In the laboratory, H5C5NO3 (Pnma, Z = 4, 293 K, diffraction) shows a conventional cell volume of 576 Å³.

According to lab measurements, KH (fcc, Fm-3m, 8 atoms per cell) has a conventional cell volume of 186 Å³.